Simulation summary

At the r2SCAN+rVV10 level, ordered Ga0.75Al0.25P0.25As0.75 (#160) ((11-20) in-plane biaxial strain of +2.4%, no out-of-plane cell relaxation) shows a calculated smallest direct gap of 1.050 eV.
At the HSE06 level, In7N2P4As (#160) (-0.75% [11-20] uniaxial strain) shows a calculated smallest direct gap of 0.208 eV, an energy relative to the unstrained cell of 0.022 meV/atom and a uniaxial stress, positive in tension of -0.626 GPa.
According to HSE06, the (110) surface of SrPS4 (P-1) (10.8 Å film) has a calculated smallest direct gap of 3.542 eV.
In the lab, BP (F-43m) shows a smallest direct gap of 4.25 eV (film, photo- and electroreflectance). At the CAM-B3LYP level, wurtzite BP (+1.6% [11-20] uniaxial strain) shows a calculated smallest direct gap of 6.453 eV, an energy relative to the unstrained cell of 3.702 meV/atom and a uniaxial stress, positive in tension of 6.618 GPa.
In the lab, unstrained ZnTe (sphalerite, F-43m) shows a band gap of 2.2 eV. According to WC, ZnTe (#181) ((11-20) in-plane biaxial strain of -3.6%) has a calculated smallest direct gap of 0.189 eV.
At the HSE06 level, the (11-20) surface of 2H-BaNiO3 (P63/mmc) (11.2 Å film) shows a calculated smallest direct gap of 2.875 eV.
According to CAM-B3LYP, V2MoO8 (Cmm2) (+2% uniaxial strain along [001], other dimensions held) has a calculated smallest direct gap of 5.725 eV.
At the HSEsol level, Cs3F2I (#164) shows a calculated smallest direct gap of 4.188 eV.
According to HSE06, Pb2TiSiO6 (#123) has a calculated smallest direct gap of 1.960 eV.
At the HSE06 level, CuCdGaS3 (#8) ((001) in-plane biaxial strain of -1.5%) shows a calculated smallest direct gap of 1.458 eV, an energy relative to the unstrained cell of 2.867 meV/atom and a mean in-plane stress, positive in tension of -1.478 GPa.
At the sX-LDA level, Na2H2ClF3 (#6) ((001) in-plane biaxial strain of +1.5%) shows a calculated smallest direct gap of 5.546 eV.
At the LDA level, CaSb2S3O (Cm) shows a calculated smallest direct gap of 1.354 eV.